Simulation summary

DFT-r2SCAN gives Sc2Rh4ZnIn (No. 166) an average partial charge on scandium by Bader partitioning of 1.59 e, an average partial charge on rhodium by Bader partitioning of -0.97 e, an average partial charge on zinc by Bader partitioning of 0.25 e and an average partial charge on indium by Bader partitioning of 0.46 e.
r2SCAN with spin–orbit coupling predicts that Ba2YAg5S6 (C2/m) has an undoped Seebeck coefficient at 900 K in the density-of-states scattering model of -787 uV/K.
r2SCAN+rVV10 predicts that the PdCu3 (100) (Pm-3m)/ScAlN2 (010) (Pmc21) [wurtzite (10-10)] interface has a shortest distance across the interface of 1.99 angstrom and an interface dipole barrier of 2.10 eV.
DFT-r2SCAN gives W4Mn3Fe5 (No. 187) a net spin moment of 0.72 μ_B/atom.
DFT-PBEsol predicts that Ti3Ta3C4N2 (No. 99) has a N(E) within ~0.4 eV of EF of 0.347 states/eV per atom, a Hill-averaged shear modulus GH of 209.3 GPa, an aggregate Young's modulus Y (VRH) of 513.8 GPa, a C11 of 582.9 GPa, a C12 of 237.3 GPa and a C13 of 123.4 GPa.
DFT-HSE06 gives Tutton salt (NH4)2Be2NiF8·6H2O a magnitude of the largest Ni magnetic moment within atomic spheres of 1.74 μ_B.
r2SCAN+rVV10 predicts that Ag2SbTe2Se (No. 36) has an occupied Te 5s band center relative to the Fermi level of -11.03 eV, a tellurium 5p occupation number per atom of 4.4, an occupied Te 5p band center relative to the Fermi level of -2.44 eV, a selenium 4p occupation number per atom of 4.6 and an occupied Se 4p band center relative to the Fermi level of -2.56 eV.
In experiments on C28H24N2O4S4 (P-1) at ambient pressure, the volume is 10.78 Å³/atom (296 K, diffraction). rVV10 gives C28H24N2O4S4 (No. 2) (1 GPa) (remark: doubtful: the cell isn't fully relaxed) a cell volume per atom of 9.5 Å^3/atom.
When La2NiO4 (I4/mmm) is measured, the volume is 13.52 Å³/atom (diffraction). DFT-HSE06 predicts that La2NiO4 (I4/mmm) has a cell volume per atom of 13.4 Å^3/atom.
SevenNet-l3i5 (machine-learned potential) gives ordered PbSe0.25S0.25Te0.5 (No. 82) an enthalpy of formation of -0.32 eV per atom.
r2SCAN+rVV10 with HSE06 band edges predicts that the point defect H_i in K4BeP2 (No. 166) (defect formation energy minimized over growth conditions) (remark: further charges may be stable) has a ΔEf(q = +1) with the Fermi energy at the VBM of 0.09 eV and a ΔEf(q = -1) with the Fermi energy at the VBM of 2.24 eV.
DFT-r2SCAN predicts that Ti2Nb5Mo4 (No. 12) has an unscreened plasma energy of the conduction electrons of 5.43 eV, a minimum principal-axis bare plasma energy ħω_p,min of 4.73 eV, a lowest plasmon energy of 10.96 eV, a quasi-static Q_LSPR (−ε1/ε2) at 633 nm of 0.19, a solar absorptance of an opaque sample of 33 % and a luminous transmittance T_lum for a 10 nm thin film of 17 %.
When AlSb (F-43m) is measured, the band gap is 1.6 eV (sphalerite, 298 K). GW (G0W0 from r2SCAN) predicts that AlSb has a theoretical band-gap energy of 1.99 eV.
In experiments on FeO (NaCl type, Fm-3m), the work function is 3.85 eV. DFT-r2SCAN gives FeO(201) (No. 131) a work function of 3.85 eV.
DFT-r2SCAN gives YCo2Ga (No. 51) a gallium 4p occupation number per atom of 2.5 and an occupied Ga 4p band center relative to the Fermi level of -2.77 eV.
DFT-r2SCAN predicts that Ba3Cu2In9 (No. 71) has a theoretical band-gap energy of 0.00 eV.